Computed values

At the DFT-r2SCAN level, ScAg4Zn5 (space group P4/mmm) shows an average Bader volume of Sc of 12.4 Å³, an average Bader volume of Ag of 18.0 Å³ and an average Bader volume of Zn of 15.2 Å³. According to HISS, Sc2Rh4Pt2B (space group I4/mmm) has an electronic DOS in a window of about ±0.2 eV centered on the Fermi energy of 0.534 states/eV per atom. According to DFT-HSE06, PaTcPO (space group No. 129) has a calculated bandgap of 0.00 eV. According to PBEsol+DMFT, NiCuAl3 (space group No. 44) has a largest long-lived d-shell local moment in the paramagnetic state of 0.023 μB, a largest instantaneous d-shell magnetic moment of 0.935 μB and a m*/m_band of 1.044. At the DFT-r2SCAN level, VRuNi (space group No. 187) shows an electronic DOS in a window of about ±0.2 eV centered on the Fermi energy of 0.898 states/eV per atom and a mean Fermi speed of 3.057 10⁵ m/s. At the r²SCAN with HSE06 band edges level, a H interstitial defect in IrSbS (space group No. 61) (under the most favorable growth conditions for the defect) shows a ΔEf(q = +1) with the Fermi energy at the VBM of 0.65 eV, a ΔEf(q = 0) with the Fermi energy at the VBM of 2.59 eV and a ΔEf(q = -1) with the Fermi energy at the VBM of 4.00 eV. According to r²SCAN+rVV10, Tl3AgU2Se6 (space group C2/m) has a mean atomic volume of 28.3 Å^3/atom. At the DFT-r2SCAN level, Ti5C3As2 (space group No. 166) shows a shear elastic modulus of 91 GPa and a Young's modulus E of 236 GPa. According to DFT-PBEsol, Fe3Si2 (space group No. 166) (-2.25% biaxial strain parallel to (0001)) has a mean atomic volume of 11.7 Å^3/atom. According to DFT-PBEsol, aluminum sulfide (space group No. 109) has a Debye temperature from elastic constants of 347.7 K. According to vdW-DF3-opt2, the (001) surface of V3SiC (space group Pnma) (11.1 Å film) (remark: doubtful: the k-mesh, or the interpolation on it, may be too coarse) has an electron work function of 4.47 eV. At the OFR2 level, CdY2ScC (space group P4/mmm) shows an electronic DOS in a window of about ±0.2 eV centered on the Fermi energy of 0.807 states/eV per atom. According to r²SCAN with spin–orbit coupling, Rb3K2InI6 (space group C2/m) has a spin splitting ΔEVB of 0.00 meV, a valence-band spin-splitting constant of 0.00 eV Å, a conduction band spin-splitting energy of 0.00 meV and a conduction band spin splitting parameter αc of 0.00 eV Å. At the r²SCAN+U+rVV10 level, CeAg2CuCl8 (space group P-1) shows a distance to the convex hull of 44 meV atom⁻¹ and a crystal density of 4.04 g/cm³. At the r²SCAN+rVV10 with HSE06 band edges level, N on O's site in C14H6K2O18Tb2 (space group P-1) (site 2i at 0.48 0.93 0.21, in equilibrium with the phases into which the crystal would decompose) (remark: further charges may be stable) shows a ΔEf(q = +1) with the Fermi energy at the VBM of -0.06 eV. At the DFT-r2SCAN level, NaBa4Al2B8O18Br3 (space group P42nm) shows an average Bader volume of Na of 10.2 Å³, an average Bader volume of Ba of 25.0 Å³, an average Bader volume of Al of 3.5 Å³, an average Bader volume of B of 1.4 Å³, an average Bader volume of O of 15.4 Å³ and an average Bader volume of Br of 36.2 Å³. In experiments on Si (Fd-3m), the longitudinal speed of sound is 8.97 km/s, the transverse speed of sound is 5.5 km/s and the Debye temperature is 658 K (diamond). At the DFT-r2SCAN level, silicon shows a bulk-to-shear modulus ratio of 1.41, a longitudinal wave velocity of 9.02 km/s, a transverse elastic wave velocity vt of 5.45 km/s, a mean sound speed of 6.02 km/s, a T_Debye of 658 K and a κL,min of 1.5 W m-1 K-1. According to r²SCAN+U, CrP4O12 (space group No. 2) has an average phonon frequency of 538 cm^-1, a Debye temperature from the mean lattice vibrational frequency of 1033 K, a largest gap in the vibrational density of states (VDOS) of 76 cm^-1, a ZPVE of 100.1 meV atom⁻¹ and a specific heat capacity at constant volume cV (T = 298 K) of 0.705 kJ/(kg K). According to DFT-r2SCAN, Ag3ScCl6 (space group No. 148) has an εs of 11.1. According to DFT-r2SCAN, SrVO2(SeO3)F (space group No. 61) has an electric field gradient Vzz at Sr of -5.24 ×10²¹ V/m², an EFG asymmetry parameter η at the Sr site of 0.27, a Sr quadrupolar coupling magnitude of 38.7 MHz, a position of the highest-frequency peak in the strontium NQR spectrum of 6.41 MHz, an electric field gradient Vzz at V of -6.30 ×10²¹ V/m² and an EFG asymmetry parameter η at the V site of 0.55. At the DFT-HSE06 level, RhNi3 (space group No. 139) (remark: doubtful: the cell isn't fully relaxed) shows a lowest optical-branch frequency at the BZ center (negative for an imaginary mode) of 150.9 cm^-1. As measured, Li3P (hexagonal Na3As-type, P63/mmc) has a bulk modulus of 30 GPa (powder, 300 K, XRD pressure-volume data). According to r²SCAN+rVV10, Li3P (space group Fm-3m) has a bulk elastic modulus of 47 GPa. According to DFT-r2SCAN, Mn2Ir4InAl (space group P4/mmm) has an electronic DOS in a window of about ±0.2 eV centered on the Fermi energy of 0.521 states/eV per atom, a spin polarization near the Fermi level of 80.98 %, a modulus of rigidity (Hill average) of 97.89 GPa, a Young's modulus E in the Hill approximation of 255.7 GPa, a C11 of 370.7 GPa and a C12 of 100.5 GPa. At the r²SCAN+rVV10 level, Ba2Pd2GaAl (space group No. 72) shows a Pd quadrupolar coupling magnitude of 18.6 MHz, a position of the highest-frequency peak in the palladium NQR spectrum of 5.57 MHz, an electric field gradient Vzz at Ga of -4.07 ×10²¹ V/m², an EFG asymmetry parameter η at the Ga site of 0.55, a Ga quadrupolar coupling magnitude of 16.8 MHz and a position of the highest-frequency peak in the gallium NQR spectrum of 8.84 MHz.